Calculated properties

CsLi4GaO4 [C222_1] by DFT (PBE) → theoretical density 3.81 g/cc, signed distance to the hull of all other phases (positive above) 51 meV/atom, cohesive energy 4.01 eV per atom
Rb2PbZnF6 [Fm-3m] by HSE06 hybrid DFT → atomic volume 17.8 Å3/atom
ordered Mg0.5Zn0.5I2 [P2/m], 2D slab, 1-layer by PET-OMAD-S+D3(BJ) (machine-learned potential) → energy of cleavage 0.36 J m⁻²
calcium selenite (CaSeO3) [P4_1] by r2SCAN meta-GGA → theoretical density 3.93 g/cc, signed distance to the hull of all other phases (positive above) 81 meV/atom, cohesive energy 4.58 eV per atom
full-Heusler TiNi2Sn, at 8 GPa by PET-OMAD-S (machine-learned potential) (remark: without LO-TO splitting) → highest phonon wavenumber at q = 0 (without LO–TO splitting) 232 cm^-1
CoCu [Pm-3m], at 10 GPa by r²SCAN+rVV10 → average DOS within approximately ±0.2 eV of the Fermi level 0.758 states/eV per atom, mean Fermi speed 4.062 10⁵ m/s, spin polarisation in the vicinity of the Fermi level -61.98 %, maximum atom-resolved spin moment 1.702 μ_B
Ca2Ag3Pb [P6/mmm] by r2SCAN meta-GGA → E_f -0.32 eV per atom
AuScO2 [P6_3/mmc] by DFT (PBE) → computed E_g^dir 2.06 eV
Sr2CrRuO6 [I4/m], double counting: following, kelvin: 600 by PBEsol+DMFT at 600 K → smaller of the magnetic-ion shares of the valence and conduction band edge states in DMFT, taken as 0 when no gap exists or a wide band sets it 46 %
InGaAlN3 [P3m1] by PET-MAD-S 1.6+D3(BJ) (machine-learned potential) → E_f -0.76 eV per atom
molybdenum (Mo), +4.5% shear deformation between [001] and [110] by r2SCAN meta-GGA → electron-phonon mass enhancement parameter λ 0.426, electron MFP at room temperature 13.04 nm [experimental value: unstrained Mo (bcc, Im-3m): electron–phonon coupling constant 0.41]
ScNi [Cmcm] by r2SCAN meta-GGA → magnetic moment 0.00 μ_B/atom
LiBiO2 [Pccm] by HSE06 hybrid DFT → computed energy gap 3.13 eV
C14 TiMn2 by r2SCAN meta-GGA → shear modulus 93 GPa, modulus of elasticity 206 GPa [experimental value: Young's modulus 217 GPa (micro-indentation at room temperature)]
cesium ditungstate (Cs2W2O7) [C2/c] by r2SCAN meta-GGA → static k value 5.4
Al3AsSb2 [Imm2], +1.6% biaxial strain parallel to (001) by PET-OMat-S (machine-learned potential) → min. optical phonon freq. at Γ (imag. as negative) 67.10 cm^-1
1e15 cm⁻³ doped GeSi of thickness 1.05 µm by PBE bands matched to HSE06, with golden-rule ionisation and PBE phonon scattering in an energy-diffusion equation → electric field for a hole ionisation coefficient of 10⁴ cm⁻¹ 0.285 MV/cm
HfTaFe4 [P6_3mc] by r2SCAN meta-GGA → theoretical density 11.52 g/cc, signed distance to the hull of all other phases (positive above) 19 meV/atom, cohesive energy 5.65 eV per atom, N(E_F) 0.52 per eV per atom
Zr9Ti [Amm2] by r2SCAN meta-GGA → E_f 0.03 eV per atom
TiReO4 [C2/m] by r2SCAN meta-GGA → atomic volume 10.6 Å3/atom
antifluorite Li2S [Fm-3m] by r2SCAN meta-GGA → computed energy gap 3.87 eV
MoSi2-type Ti2Pd by DFT (PBEsol) → bulk resistivity at room temperature 15.0 μΩ-cm
Ni3ZnC [Pm-3m] by r2SCAN meta-GGA → E_f -0.05 eV per atom
NiAs-type nickel(II) sulfide by DFT-LDA → atomic volume 12.3 Å3/atom [experimental value: volume 13.60 Å³/atom (diffraction)]
PdICl [Pca21] by r²SCAN+rVV10 → theoretical density 5.51 g/cc, cohesive energy 2.86 eV per atom
WTeO5 [P2/c] by HSE06 hybrid DFT → computed energy gap 3.16 eV
MgIr4Al3 [Cmmm] by phonons alone in r²SCAN, at 300 K → electronic mean free path ℓ at room temperature calculated with r²SCAN 104.3 nm
SrZrV2O8 [I-4] by r2SCAN meta-GGA → E_f -3.01 eV per atom
hexagonal Li3P [P63/mmc] by AM05 → computed E_g^dir 2.049 eV
MnP-type WP [Pnma] by DFT (PBEsol) → intrinsic coherence length ξ_0 626 nm, λ⟨ω²⟩ 270 meV², London magnetic penetration depth of the defect-free crystal 63 nm, Allen–Dynes logarithmic average frequency 19.3 meV
MnCr2O5 [Cc] by r²SCAN+U → max. atomic moment 2.64 μ_B, saturation magnetisation μ_0M_s 0.00 T, FM stabilisation energy against the most favourable competing order -18 meV per magnetic atom
HfSnS3 [R-3] by r²SCAN+rVV10 → theoretical density 5.40 g/cc, signed distance to the hull of all other phases (positive above) 98 meV/atom, cohesive energy 5.08 eV per atom [experimental value: HfSnS3 (orthorhombic, Pnma): density 5.578 g/cm³ (calculated from X-ray cell)]